Simulation summary

| compound | space group | case | functional | result | measured |
|---|---|---|---|---|---|
| CsNa2Se4Ta | No. 121 | - | HSE06 | calculated least direct gap 2.90 eV | - |
| Ca2AgAuP2 | P-6m2 | - | PBE | formation energy -0.8 eV per atom | - |
| GaIn3Sb4 | No. 215 | - | PBEsol | density 5.655 g/cm³; mean distance to the nearest neighbour 2.731 Å; lattice constant a 6.420 Å; mean distance from Ga to its 4 nearest neighbours 2.681 Å; mean distance from In to its 4 nearest neighbours 2.814 Å | - |
| CoF4K | No. 63 | - | r²SCAN linear response, Monte Carlo | Néel temperature by linear response 216 K | - |
| F6SnSr | No. 148 | - | r2SCAN | volume 20 Å³ per atom | - |
| Cu4PoRbS2 | No. 123 | - | r2SCAN | resistivity at 300 K 56 μΩ cm | - |
| hexagonal Si2V | - | - | PBE | volume 13 Å³ per atom | volume = 12.82 Å³/atom (diffraction) |
| Al2AsP | No. 115 | - | PBE | volume 22 Å³ per atom | - |
| Ba2BiScO6 | Fm-3m | - | r²SCAN, of the electrons alone, at long wavelengths | refractive index 2.150; birefringence 0.000 | - |
| AgCu2Rh | No. 123 | on the lattice of NiAgCu2 | r2SCAN | lowest optical phonon at the zone centre (negative if imaginary) 144.0 cm⁻¹ | - |
| fluorite-type H2Lu | No. 225 | at 4 GPa | PBEsol | lattice constant a 4.896 Å; density 10.02 g/cm³; mean distance to the nearest neighbour 2.120 Å; shortest distance from Lu to its first shell of neighbours 2.120 Å; longest distance from Lu to its first shell of neighbours 2.120 Å; change in volume -3.715 % | H2Lu (cubic fluorite, Fm-3m) at ambient pressure: a = 5.032 Å (powder XRD); H2Lu (fluorite, Fm-3m) at ambient pressure: density = 9.22 g/cm³ |
| CuLi2S4V | No. 111 | temperature: 300 | PBEsol | lattice thermal conductivity in its best direction at 300 K by the Boltzmann equation in PBEsol 10.12 W/(m K); lattice thermal conductivity in PBEsol at 300 K in the worst direction 2.66 W/(m K); ratio of the lattice thermal conductivity in PBEsol at 300 K in the best direction to that in the worst 3.8; mean lattice thermal conductivity with one isotope of each element at 300 K by the Boltzmann equation in PBEsol 5.18 W/(m K); mean width of the phonons, as a share of their frequency, at 300 K by the Boltzmann equation in PBEsol 2.8 %; free path beyond which half of the heat is carried at 300 K by the Boltzmann equation in PBEsol 34.9 nm | - |
| CGePbSn | No. 156 | - | LDA | density of states within about 0.2 eV of the Fermi level 0.360 states/eV per atom | - |
| Cd2Cl3I5Mg2 | - | freestanding sheet | PBEsol | ionization potential 6.1 eV | - |
| 211 MAX phase AlCNb2 | - | on the lattice of Nb2GaC | PBEsol | density of states within about 0.2 eV of the Fermi level 0.398 states/eV per atom | - |
| BGaP2 | No. 115 | - | PET-OMat-S (machine-learned potential) | lowest optical phonon at the zone centre (negative if imaginary) 172.1 cm⁻¹ | - |